First-principles data

compound; symmetry; system; experiment; theory; result
InP (indium phosphide); -; -; volume 25.03 Å³/atom (diffraction); DFT (LDA); V/N 24.6 Å3/atom
ScInN2; P-4m2; +2% biaxial strain in the (001) plane; -; DFT-PBEsol; bulk modulus 133 GPa